First-principles data

Within r2SCAN+rVV10, K3Mg2SnCl9 [P-3m1] is found to have a volume per atom of 27.1 Å^3/atom. Within r2SCAN, La3Au3Bi4 [I-43d] is found to have a volume per atom of 28.1 Å^3/atom. In experiments on Cs2HfI6 (Fm-3m), the volume is 43.46 Å³/atom (diffraction). vacancy-ordered double perovskite Cs2HfI6 was studied in r2SCAN, where its volume per atom equals 45.7 Å^3/atom. CoPd3O6 [Cmmm] was studied in r2SCAN+U, where its volume per atom equals 10.9 Å^3/atom.